| Formula | Space group | Case | observed | Method | Remark | Result |
|---|---|---|---|---|---|---|
| SrAu$_5$ | P6/mmm, no. 191 | - | - | r²SCAN | - | mean energy for a set of vacant lattice sites 0.48 eV |
| Co$_3$Ni$_2$AgIn$_2$ | R3m, no. 160 | in the Pd$_3$Ni$_2$AgIn$_2$ lattice | - | r²SCAN | - | magnetic moment per atom 0.82 μB/atom |
| Cs$_2$LiMn(CN)$_6$ | Fm$\bar{3}$m, no. 225 | - | - | r²SCAN | - | E above hull 164 meV atom⁻¹; energy of cohesion 5.25 eV per atom; ρ$_{calc}$ 2.68 g/cc |
| Hg$_2$Zn$_2$O$_2$(SeO$_4$)$_2$·H$_2$O | Pbcm, no. 57 | - | - | r²SCAN | - | mean Bader charge on mercury atoms 1.09 e; mean Bader charge on zinc atoms 1.44 e; mean Bader charge on hydrogen atoms 0.65 e; mean Bader charge on selenium atoms 2.99 e; mean Bader charge on oxygen atoms -1.12 e |
| Ta$_4$CSe$_5$ | C2/m, no. 12 | - | - | r²SCAN | - | bulk modulus B 69 GPa |
| LaAg$_2$Zn$_3$ | P6/mmm, no. 191 | - | - | r²SCAN | - | magnetic moment per atom 0.00 μB/atom |
| FeSnPb | Ima2, no. 46 | - | - | PBEsol+DMFT | - | largest paramagnetic-state d-shell local moment at long times 2.069 μB; max. instantaneous d moment 2.466 μB |
| Y$_{0.5}$In$_{0.5}$TaO$_4$ | P2/c, no. 13 | statistically disordered mixed crystal | - | HSE06 | - | calculated energy gap 5.46 eV |
| CaLaN | P4/nmm, no. 129 | - | - | SevenNet-0 (machine-learned potential) | doubtful: it relaxed to a cell whose proportions differ from the given one's by over 8% | volume 30.7 Å^3/atom |
| cubic BaSnO3 | Pm-3m | - | shear modulus = 99.9 GPa (ceramic, 298 K, 95% dense), Young's modulus = 244 GPa (powder, ultrasonic pulse-echo), Poisson's ratio = 0.22 (cubic, ceramic, 298 K, about 95% dense, derived from measured E and G) | PBE+D3 | - | modulus of elasticity in shear (isotropic) 93.3 GPa; isotropic modulus of elasticity E 230 GPa; polycrystalline Poisson's ratio ν 0.230; C11 267 GPa; C12 78.8 GPa; C13 78.8 GPa |
| RbMg$_4$Sb$_3$ | P4/mmm, no. 123 | T/K = 300 | - | r²SCAN+rVV10 | - | κ$_{lat}$ 1.9 W/mK; lattice thermal conductivity κ$_{pure}$ of isotopically pure material 2.0 W/mK; lattice thermal conductivity at a grain size of 100 nm 1.5 W/mK; lattice thermal diffusivity 1.5 mm²/s; volumetric heat capacity at constant volume 1.28 MJ/(m³ K); heat-capacity-weighted anharmonic linewidth (% of frequency) 2.1 |
| Sc$_2$AuZn$_3$ | Fmmm, no. 69 | - | - | r²SCAN | - | unscreened Drude plasma frequency ħω_p 4.69 eV; minimum principal-axis bare plasma energy ħω_p,min 3.89 eV; lowest plasmon energy ħω_pl 6.99 eV; Q$_{LSP}$ (−ε′/ε″) at 633 nm 0.46; solar absorptance α$_s$ (opaque) 40 %; light transmittance τ$_v$ of a 10 nm layer 36 % |